HgRb2O2 (I4/mmm)
functional: PET-OMAD-S (machine-learned potential)
shear modulus (Hill average): 12.36 GPa
Young's modulus (Hill average): 32.24 GPa
elastic constant C11: 35.44 GPa
elastic constant C12: 17.22 GPa
elastic constant C13: 20.39 GPa
elastic constant C33: 75.29 GPa

PbFCl-type BaFCl, P = 3 GPa
functional: DFT (PBEsol)
shear modulus (Hill average): 23.24 GPa
Young's modulus (Hill average): 62.01 GPa
elastic constant C11: 93.82 GPa
elastic constant C12: 40.48 GPa
elastic constant C13: 51.49 GPa
measured: BaFCl (P4/nmm) at ambient pressure: C11 = 71.9 GPa (sound velocities), C12 = 28.2 GPa (sound velocities), C13 = 31.9 GPa (sound velocities)

NaScS2 (R-3m)
functional: DFT (PBEsol)
shear modulus (Hill average): 36.58 GPa
Young's modulus (Hill average): 90.14 GPa
elastic constant C11: 122.1 GPa
elastic constant C12: 31.79 GPa
elastic constant C13: 29.39 GPa

ordered Sn0.25Si0.75 (Fmm2), (001) in-plane biaxial strain of +0.5%
functional: DFT (PBEsol)
shear modulus (Hill average): 34.26 GPa
Young's modulus (Hill average): 87.90 GPa
energy relative to the unstrained cell: 0.440 meV/atom
mean in-plane stress, positive in tension: 0.632 GPa
Poisson's ratio (Hill average): 0.283
longitudinal speed of sound in a polycrystal: 5.753 km/s

MgCaK2F6 (Fm-3m)
functional: DFT (PBEsol)
shear modulus (Hill average): 32.71 GPa
Young's modulus (Hill average): 83.66 GPa
highest zone-centre vibration of the computed cell: 501.2 cm⁻¹
Poisson's ratio (Hill average): 0.279
longitudinal speed of sound in a polycrystal: 6.066 km/s
transverse speed of sound in a polycrystal: 3.358 km/s

PbBa3F8 (Pm-3m)
functional: DFT (PBEsol)
shear modulus (Hill average): 25.15 GPa
Young's modulus (Hill average): 66.93 GPa
highest zone-centre vibration of the computed cell: 322.4 cm⁻¹
energy of mixing from PbF2 and BaF2 in the Fm-3m structure: 4.045 meV/atom
Poisson's ratio (Hill average): 0.331
longitudinal speed of sound in a polycrystal: 4.168 km/s

Mn2NiCuBiSb (P-4m2), 2 + 2 superlattice
functional: SevenNet-0 (machine-learned potential)
shear modulus (Hill average): 21.55 GPa
Young's modulus (Hill average): 59.81 GPa
elastic constant C11: 119.8 GPa
elastic constant C12: 72.33 GPa
elastic constant C13: 74.87 GPa
elastic constant C33: 117.3 GPa